DFT results

Calculations on TiAs2O7 in C2/c with r²SCAN yield a constant-volume heat capacity at 50 K of 25 J/(mol K), a constant-volume heat capacity at 100 K of 71 J/(mol K), a constant-volume heat capacity at 200 K of 138 J/(mol K), a constant-volume heat capacity at 298 K of 176 J/(mol K), a constant-volume heat capacity at 600 K of 223 J/(mol K) and a constant-volume heat capacity at 1000 K of 239 J/(mol K).
Calculations on CoPt2Cu5 in No. 139 with PBEsol+DMFT yield an electronic specific heat coefficient Cel/T of 53.008 mJ/(mol K²).
With PBEsol+DMFT, we obtain for Nb3Cr in No. 225 an electronic specific heat coefficient Cel/T of 14.848 mJ/(mol K²).
Calculations on 3R-niobium disulphide (NbS2) with PBEsol+DMFT yield an electronic specific heat coefficient Cel/T of 7.410 mJ/(mol K²). When NbS2 (P63/mmc) is measured, the Sommerfeld coefficient is 18.39 mJ/(mol K²) (below 10 K, from the heat capacity, on a polycrystal).
Calculations on Ti3Se5S in No. 157 with PBEsol+DMFT yield an electronic specific heat coefficient Cel/T of 4.743 mJ/(mol K²).
Calculations on ScFe3Si2 in No. 191 with r²SCAN yield a ΔE_hull of 5 meV per atom, an E_coh per atom of 5.03 eV atom⁻¹, a DOS at the Fermi level of 0.17 per eV per atom, a band-structure Sommerfeld coefficient γ_band of 2.40 mJ/(mol K²) and a density of 5.54 g/cm3.
Calculations on Ni2Sn3 in No. 194 with PET-OMAD-S (machine-learned potential) yield a lowest zone-center optical phonon frequency (negative if imaginary) of 63.22 cm⁻¹, an isotropically averaged linear thermal expansion coefficient (TEC) at 300 K of 14.98 10⁻⁶/K, a Gruneisen gamma at 300 K of 2.119, a constant-pressure heat capacity at 300 K of 122.80 J/(mol K) and an entropy at 298.15 K of 185.40 J/(mol K).
Calculations on sillenite-type Bi12GeO20 with r²SCAN yield a crystal density (300 K) of 8.95 g/cm3, a bulk modulus without zero-point or thermal effects of 63 GPa, a 0 K bulk modulus of 61 GPa, a 300 K bulk modulus of 58 GPa, a Cp at 300 K of 703 J/(mol K) and a gravimetric heat capacity (T = 300 K) of 0.242 J/g·K. When it is measured, the density is 9.2 g/cm³ (cubic, single crystal) and the bulk modulus is 63 GPa (powder, synchrotron X-ray diffraction under pressure).
Calculations on SrIn3Bi3 in No. 11 with r2SCAN+rVV10 yield a ΔE_hull of 103 meV per atom, an E_coh per atom of 2.75 eV atom⁻¹, a DOS at the Fermi level of 0.42 per eV per atom, a band-structure Sommerfeld coefficient γ_band of 6.86 mJ/(mol K²), a density of 8.04 g/cm3 and an E_form (SOC) of -0.246 eV atom⁻¹.
Calculations on Y4RuIr3 in No. 123 with r²SCAN yield a ΔE_hull of 33 meV per atom, an E_coh per atom of 6.25 eV atom⁻¹, a DOS at the Fermi level of 0.36 per eV per atom, a band-structure Sommerfeld coefficient γ_band of 6.72 mJ/(mol K²), a density of 10.83 g/cm3 and an E_form (SOC) of -0.714 eV atom⁻¹.
Calculations on AgCrHfS4 in Imma with r²SCAN yield an entropy of lattice vibrations at 50 K of 27.3 J/(mol K), an entropy of lattice vibrations at 100 K of 72.1 J/(mol K), an entropy of lattice vibrations at 200 K of 154.0 J/(mol K), an entropy of lattice vibrations at 298 K of 214.2 J/(mol K), an entropy of lattice vibrations at 600 K of 329.7 J/(mol K) and an entropy of lattice vibrations at 1000 K of 417.2 J/(mol K).
Calculations on Ti4IrPd in No. 123 with r²SCAN yield a ΔE_hull of 6 meV per atom, an E_coh per atom of 5.60 eV atom⁻¹, a DOS at the Fermi level of 0.53 per eV per atom, a band-structure Sommerfeld coefficient γ_band of 7.44 mJ/(mol K²), a density of 8.70 g/cm3 and an E_form (SOC) of -0.608 eV atom⁻¹.
With r²SCAN, we obtain for MgPt2Cu in No. 123 a ΔE_hull of 0.0 meV per atom, an E_coh per atom of 4.82 eV atom⁻¹, a DOS at the Fermi level of 0.41 per eV per atom, a band-structure Sommerfeld coefficient γ_band of 3.88 mJ/(mol K²), a density of 13.83 g/cm3 and an E_form (SOC) of -0.548 eV atom⁻¹.
With r2SCAN, quasi-harmonic to first order, at constant pressure, with the electrons' part, if any, we obtain for LuMoO4 in No. 2 a constant-pressure heat capacity Cp at 300 K computed with the r2SCAN functional of 113.4 J/(mol K).
Calculations on SrAs2 in No. 11 with r2SCAN+rVV10 yield a ΔE_hull of 23 meV per atom, an E_coh per atom of 3.61 eV atom⁻¹, a DOS at the Fermi level of 0.05 per eV per atom, a band-structure Sommerfeld coefficient γ_band of 0.36 mJ/(mol K²) and a density of 5.16 g/cm3.
With r²SCAN, we obtain for Nb2F5 in Im-3m a constant-volume heat capacity at 50 K of 21.7 J/(mol K), a constant-volume heat capacity at 100 K of 63.7 J/(mol K), a constant-volume heat capacity at 200 K of 119.7 J/(mol K), a constant-volume heat capacity at 298 K of 144.2 J/(mol K), a constant-volume heat capacity at 600 K of 165.9 J/(mol K) and a constant-volume heat capacity at 1000 K of 171.5 J/(mol K).